First-principles data

1. ordered ZnSe0.5Te0.5 (space group P4/mmm): DFT-r2SCAN volume 21 Å³ per atom
2. Ruddlesden-Popper ZrBa2O4: DFT-HSE06 volume 17 Å³ per atom; vs experiment: volume = 17.16 Å³/atom (diffraction)
3. Sn3CdO4 (space group I4mm), under an applied pressure of 8 GPa: HSE06+D3 volume 15 Å³ per atom
4. SrGeSF (space group R-3m): r2SCAN+rVV10 volume 22 Å³ per atom
5. AuCuPd14 (space group Amm2): DFT-r2SCAN volume 15 Å³ per atom
6. LaPdCuZn (space group R3m): SevenNet-l3i5 (machine-learned potential) volume 20 Å³ per atom
7. strontium hydroxide iodide (Sr(OH)I) (space group Pnma): DFT-r2SCAN volume 22 Å³ per atom
8. Li3TaPd3S4 (space group P-43m): DFT-r2SCAN volume 18 Å³ per atom
9. KCO2N6 (space group P-1): DFT-r2SCAN volume 13 Å³ per atom
10. Ba4As2O (space group I4mm): DFT-r2SCAN volume 33 Å³ per atom
11. Zr2HfSiC4 (space group P3m1), under an applied pressure of 2.5 GPa: SevenNet-l3i5 (machine-learned potential) volume 15 Å³ per atom
12. CrGaMgO4 (space group Imma): DFT-r2SCAN volume 10 Å³ per atom